Calculated properties

ZnAsO<sub>2</sub>F [P1, no. 1]
functional: HSE06+D3
net spin moment: 0.00 μB/atom

NaIn<sub>2</sub> [Fd-3m, no. 227]
functional: revPBE+D3(BJ)
lowest optical-branch frequency at the BZ center (negative for an imaginary mode): 12.87 cm⁻¹

LiBeAs [F-43m]
functional: HSE06 hybrid DFT
computed direct band gap: 3.43 eV
computed band-gap energy (incl. SOC): 1.42 eV

Pt<sub>7</sub>Li [Fm-3m, no. 225]
functional: GGA-PBEsol
remark: doubtful
λ<sub>ep</sub>: 0.416

Sb<sub>2</sub>STe<sub>2</sub> [R3m, no. 160], free-standing 2D crystal, 3-layer slab
functional: PBE+D3(BJ)
cleavage energy: 0.59 J/m2

rock-salt CaS [Fm-3m], +2.4% uniaxial strain along [001]
functional: HSE06@PBE
computed band-gap energy: 3.54 eV
measured: unstrained CaS (NaCl type, Fm-3m): band gap = 4.43 eV (single crystal, 2 K, indirect, X conduction band to Γ valence band)

hexagonal MgB<sub>2</sub>, biaxially strained by -0.8% in the (11-20) plane
functional: GGA-PBE
DOS within ~0.2 eV of E<sub>F</sub>: 0.234 states/eV per atom
average Fermi velocity: 8.371 10⁵ m/s
direction-averaged ω<sub>p</sub>: 7.108 eV
direction-averaged ρλ: 8.951 10⁻¹⁶ Ω m²
strain energy: 1.467 meV atom⁻¹
avg. in-plane stress (+ = tension): -3.085 GPa
measured: unstrained MgB2 (P6/mmm): plasma energy = 6.3 eV (in the basal plane, 295 K, ellipsometry and reflectivity)

PCl<sub>5</sub> [Pbcm, no. 57]
functional: r²SCAN+D4
density: 2.15 g/cm^3
E<sub>compound</sub> − E<sub>competing</sub> phases: 17 meV atom⁻¹
measured: PCl5 (tetragonal, P4/n): density = 2.11 g/cm³ (X-ray density, X-ray diffraction)

tetragonal rutile SnO<sub>2</sub>, (0 0 1) surface plane, 6.5 Å thick film
functional: r2SCAN meta-GGA
surface electron affinity: 6.09 eV
measured: SnO2 (P42/mnm): surface electron affinity = 4.8 eV

InGaN<sub>2</sub> [R-3m, no. 166]
functional: DFT-LDA
harmonic mean of the directional hole effective masses: 0.588 mₑ

InB<sub>3</sub>N<sub>4</sub> [P-43m, no. 215]
functional: r2SCAN meta-GGA
atomic volume: 8.1 Å3/atom

RbCrSe [P4/nmm, no. 129]
functional: r2SCAN meta-GGA
density: 4.45 g/cm^3
E<sub>compound</sub> − E<sub>competing</sub> phases: 183 meV atom⁻¹
E<sub>coh</sub> per atom: 2.98 eV atom⁻¹

AgAlCl4 [Pc]
functional: r²SCAN+rVV10
net spin moment: 0.00 μB/atom

SrB<sub>12</sub> [Fm-3m, no. 225]
functional: GGA-PBE
net spin moment: 0.00 μB/atom

MgSiO3 [Pbcn]
functional: r2SCAN meta-GGA
formation energy per atom: -3.06 eV atom⁻¹
measured: formation enthalpy = -1544 kJ/mol, or -3.2011 eV/atom (Pbcn, 298 K)

Mg<sub>2</sub>GaVP<sub>4</sub> [I-4, no. 82]
functional: optB88-vdW
lowest optical-branch frequency at the BZ center (negative for an imaginary mode): 89.19 cm⁻¹

KCaRhH<sub>6</sub> [F-43m, no. 216]
functional: r2SCAN meta-GGA
formation energy per atom: -0.53 eV atom⁻¹

CsBi<sub>2</sub>ClF<sub>6</sub> [Imm2, no. 44]
functional: r²SCAN+rVV10, harmonic
frequency of the lowest-lying optic mode at the Brillouin-zone centre (r²SCAN, imaginary taken as negative): 35 cm⁻¹
frequency of the top phonon branch at Γ at the r2SCAN level, ignoring LO-TO splitting: 452 cm⁻¹
min. cell-doubling phonon freq. (r2SCAN, imaginary as negative): 16 cm⁻¹
r2SCAN imaginary soft-mode frequency (most negative value, 0 if none): 0 cm⁻¹
highest phonon frequency calculated with r2SCAN: 491 cm⁻¹
r2SCAN phonon frequency averaged over all modes: 192 cm⁻¹

Pb<sub>3</sub>(PF<sub>6</sub>)F<sub>5</sub> [C2/m, no. 12]
functional: HSE06 hybrid DFT
computed direct band gap: 6.01 eV

LiN<sub>3</sub> [R-3m, no. 166]
functional: GGA-PBEsol
remark: doubtful
harmonic mean of the directional hole effective masses: 2.012 mₑ

Cs<sub>2</sub>CaGeCl<sub>6</sub> [Fm-3m, no. 225]
functional: r²SCAN+rVV10
net spin moment: 0.00 μB/atom

B<sub>2</sub>NP [I-42d, no. 122]
functional: vdW-DF-C09
remark: doubtful: it includes the strain energy of another functional's geometry
formation energy per atom: -0.67 eV atom⁻¹

SrCaTi<sub>2</sub>O<sub>6</sub> [Ama2, no. 40]
functional: r²SCAN+rVV10
formation energy per atom: -3.50 eV atom⁻¹

AuI<sub>2</sub>Cl [P2<sub>1</sub>/m, no. 11]
functional: HSE06 hybrid DFT
computed direct band gap: 1.80 eV

TlSr<sub>2</sub>NbO<sub>6</sub> [R-3, no. 148]
functional: HSE06 hybrid DFT
computed direct band gap: 4.12 eV
density: 6.78 g/cm^3
E<sub>compound</sub> − E<sub>competing</sub> phases: 12 meV atom⁻¹

BeZnS<sub>2</sub> [P3m1, no. 156]
functional: GGA-PBEsol
harmonic mean of the directional hole effective masses: 0.548 mₑ
Hill shear modulus: 44.53 GPa
Hill-averaged Young's modulus: 113.9 GPa
elastic modulus C<sub>11</sub>: 142.6 GPa
elastic modulus C<sub>12</sub>: 57.38 GPa

CaTa<sub>3</sub>ON<sub>5</sub> [Cmcm, no. 63]
functional: r2SCAN meta-GGA
atomic volume: 12.3 Å3/atom

ATS-structured BPO<sub>4</sub> at a temperature of 470 K and a pressure of 1 bar, SF<sub>6</sub> diluted to 10% in N<sub>2</sub>
functional: PBE-D4
selectivity α: 231

Hf<sub>2</sub>Pd [I4/mmm, no. 139]
functional: SevenNet-0 (machine-learned potential)
lowest optical-branch frequency at the BZ center (negative for an imaginary mode): 83.25 cm⁻¹

Tl<sub>2</sub>MgF<sub>4</sub> [I4/mmm, no. 139]
functional: r2SCAN meta-GGA
static ε<sub>r</sub>: 28.5

Hf<sub>2</sub>NiRh<sub>4</sub>Pt [P4/mmm, no. 123]
functional: r2SCAN meta-GGA
computed band-gap energy: 0.00 eV

Cs<sub>2</sub>NaAsI<sub>6</sub> [Fm-3m, no. 225]
functional: DD-RSH-CAM with spin-orbit coupling
computed DD-RSH-CAM direct–fundamental gap difference E<sub>g</sub>,dir − E<sub>g</sub>: 0.26 eV